Computed values

crystal, symmetry, system, method, result, measured
rock-salt VC, Fm-3m, -, PET-OMAD-S (machine-learned potential), V/N 8.7 Å³/atom, volume 9.14 Å³/atom (diffraction)
RaThBr6, R-3, -, r²SCAN+rVV10, volumetric mass density 5.72 g/cm^3; energy above the convex hull of competing phases 60 meV/atom; cohesive energy per atom 4.23 eV per atom, -
hexagonal elpasolite CrNaCs2F6, -, -, r²SCAN+U, V/N 16.9 Å³/atom, volume 16.88 Å³/atom (diffraction)
Zr2CN, #129, -, DFT-PBEsol, electronic density of states near the Fermi level (within about 0.4 eV) 0.225 states/eV per atom, -
fluorite-type Ga2Au, -, -, DFT-PBE, ΔE_f -0.24 eV per atom, -
LiFeF4, Cmmm, -, PBE0, maximum on-site magnetic moment 4.07 Bohr magnetons; μ_0M_s 0.00 T; energy gain of the FM state over the most stable alternative spin configuration -1 meV per magnetic atom, -
zinc-blende SiGe, -, 1.5 GPa, DFT (LDA), hole effective mass m_h* harmonically averaged over directions 0.169 m_0, -
GeGa2Te4, #166, +0.8% equibiaxial strain in (0001), rev-vdW-DF2, calculated energy gap 0.00 eV, -